Simulation summary

Crystal	Space group	Case	Method	Remark	Volume [Å³ per atom]	measured
Bi2Nb3Te5	I-43m	-	rev-vdW-DF2	-	24.8	-
Na(H2SeO3)(HSeO3)	Pc	-	r²SCAN	-	12.5	-
MgPo	F-43m	-	HSE	-	36.7	-
Zn2GeSiN4	I-42m	-3% strain applied along the [001] axis	AM05	-	10.7	-
Zr2TiMo4CrN3	P4/mmm	-	r²SCAN	-	13.1	-
sodium thallium indium iodide (Na2Tl3InI6)	C2/m	-	r2SCAN+rVV10	-	38.7	-
intermetallic MnCoOsAl	F-43m	-	r²SCAN	-	12.7	-
zinc aluminum selenide (Zn3Al2Se6)	R3	-	HSE	-	24.3	-
hexagonal Co2Ge	P63/mmc	-	r²SCAN	-	11.5	-
iron cobalt boride (Fe5CoB2)	Pmn21	-	r²SCAN	-	9.8	-
Li2HgSnSeTe3	Cm	+2.4% strain applied along the [010] axis	HSE	-	31.3	-
CaGa3Ge	Cm	-	GGA-PBEsol	-	20.3	-
intermetallic MnPt2Pd8	C2/m	spin-polarized, FM	r²SCAN	doubtful	15.0	-
AlInTe3	R3m	-	DFT-LDA	-	30.0	-
niobium silicide (NbSi2)	Cmcm	-	PET-OMat-S (machine-learned potential)	-	15.1	NbSi2 (P6222): volume 14.60 Å³/atom (diffraction)
Mg6GeO8	Fm-3m	ε_biax = -1.6% in the (001) plane	rigid-ion Morse (force field)	-	10.0	-
C2F4S2	P21/c	-	rVV10	doubtful	15.0	-
rock-salt ZnO	Fm-3m	-1.5% strain applied along the [001] axis	r²SCAN	-	9.7	unstrained ZnO (P63mc): volume 11.90 Å³/atom (293 K, diffraction)
barium calcium titanium hydride (BaCa2Ti2H14)	I4/mmm	-	r²SCAN	-	9.7	-
wurtzite HgTe	-	-	AM05	-	35.1	HgTe (F-43m): volume 34.01 Å³/atom (diffraction)
Sc9Al3N2	P-3m1	at 4 GPa	MACE-MPA-0 (machine-learned potential)	-	17.9	-
InAl31Sb16P16	C2	-	HSEsol	-	24.2	-
C8H6Br4	P-1	under 4 GPa	PET-OMAD-S+D3(BJ) (machine-learned potential)	-	11.4	C8H6Br4 (P-1) at ambient pressure: volume 14.70 Å³/atom (100 K, diffraction)
monoclinic VTe2	-	ε_biax = +1% in the (010) plane	rev-vdW-DF2	-	24.6	-
kesterite Ag2ZnGeS4	I-4	-	PET-MAD-S 1.6 (machine-learned potential)	-	21.5	-
intermetallic Y2ScGa6	P6/mmm	-	optB88-vdW	-	20.4	-
TiCoAl	I4mm	-0.5% uniaxial strain along [001]	EAM (force field)	doubtful: it relaxed to a cell whose proportions differ from the given one's by over 8%	15.0	-
C3H5AuClN	P21/m	under 8 GPa	rVV10	doubtful: the cell isn't fully relaxed	9.4	-
dysprosium iridium boride (DyIr3B2)	P6/mmm	-	r²SCAN	-	13.3	-
Hf2InC MAX phase	-	under 8 GPa	HSE	-	16.8	-
lithium gallium chloride (LiGaCl4)	P21/c	-	r²SCAN	-	24.7	-
pyrophanite (MnTiO3)	R-3	-	r2SCAN+U	-	10.9	volume 10.89 Å³/atom (diffraction)